Simulation summary

## AgIn0.9Ga0.1Te2 [I-42d], random alloy
r2SCAN+rVV10 results
mean atomic volume: 33.1 Å3/atom

## Be2Pb3S3Se2 [R-3m]
PBEsol results
mean atomic volume: 20.5 Å3/atom

## hexagonal AgCuGa [P-6m2]
r2SCAN results
mean atomic volume: 14.8 Å3/atom

## triclinic Li7FeTa8O24 [P1]
HSEsol results
mean atomic volume: 10.2 Å3/atom

## triclinic C12H17NOZn [P-1]
r2SCAN+rVV10 results
mean atomic volume: 8.7 Å3/atom

## cubic perovskite strontium metasilicate
SG4 results
mean atomic volume: 9.8 Å3/atom
expt.: SrSiO3 (C2/c): volume 14.87 Å³/atom (293 K, diffraction)

## cubic Nb3Hg [Pm-3n]
HSE06 results
mean atomic volume: 18.2 Å3/atom

## cubic Gd3CoSn [Pm-3m]
r2SCAN results
mean atomic volume: 27.0 Å3/atom

## rhombohedral SrNiSi2 [R-3m]
HISS results
mean atomic volume: 18.8 Å3/atom

## tetragonal Sr2MgZn4Si3 [P-4m2]
r2SCAN results
mean atomic volume: 19.7 Å3/atom

## BaCa3Sn8 [R32]
r2SCAN results
mean atomic volume: 33.5 Å3/atom

## hexagonal YNb2B6 [P6/mmm]
PBEsol results
mean atomic volume: 9.8 Å3/atom

## orthorhombic Mn3Fe [Pmmm]
r2SCAN results
mean atomic volume: 13.2 Å3/atom

## K4HClBr2 [P2/m]
r2SCAN-L results
mean atomic volume: 31.3 Å3/atom

## Ti5WRu4 [P4/mmm]
PBEsol results
mean atomic volume: 14.4 Å3/atom

## Al2SeS [P3m1]
LDA results
mean atomic volume: 22.3 Å3/atom

## monoclinic RbNpCl5 [C2/c]
r2SCAN+rVV10 results
mean atomic volume: 30.7 Å3/atom

## rhombohedral Hg7Se5Te2 [R3m], (0001) in-plane biaxial strain of -1.5%
r2SCAN results
mean atomic volume: 30.8 Å3/atom

## monoclinic Sc2Au2Ag3 [C2/m]
PET-MAD-S 1.6 (machine-learned potential) results
mean atomic volume: 18.2 Å3/atom

## In4SeS3 [Cm]
MACE-MPA-0+D3(BJ) (machine-learned potential) results
mean atomic volume: 27.9 Å3/atom

## rhombohedral Y2Sc2AlN5 [R3m], uniaxially strained by -2% along [1-100]
HSE06 results
mean atomic volume: 11.8 Å3/atom

## monoclinic Tl2TmYSe4 [P2/m]
r2SCAN+rVV10 results
mean atomic volume: 28.1 Å3/atom

## NiCrTiS4 [Cm]
r2SCAN results
mean atomic volume: 16.3 Å3/atom

## tetragonal Ag2ScGe [P4/mmm]
HSE06 results
mean atomic volume: 18.6 Å3/atom

## triclinic CsKSiTeSe2 [P-1]
r2SCAN+rVV10 results
mean atomic volume: 35.6 Å3/atom

## V3O7 [I4/mmm]
r2SCAN results
mean atomic volume: 11.6 Å3/atom

## monoclinic Cd3Zn2STe4 [Cm], (010) in-plane biaxial strain of -2.4%
PET-MAD-S 1.6 (machine-learned potential) results
mean atomic volume: 29.5 Å3/atom

## orthorhombic GaAlB2Sb4 [Pmm2], (001) in-plane biaxial strain of +1%
HSE06 results
mean atomic volume: 23.5 Å3/atom

## monoclinic Li3Fe(CO3)(PO4) [P2_1/m]
r2SCAN+U results
mean atomic volume: 10.2 Å3/atom

## tetragonal YAu2Ge2 [I4/mmm], 3 GPa
PET-OMat-S (machine-learned potential) results
mean atomic volume: 19.7 Å3/atom

## monoclinic SbP2 [C2/m]
r2SCAN+rVV10 results
mean atomic volume: 23.9 Å3/atom

## β-silylpotassium
r2SCAN results
mean atomic volume: 16.0 Å3/atom
expt.: volume 16.26 Å³/atom (diffraction)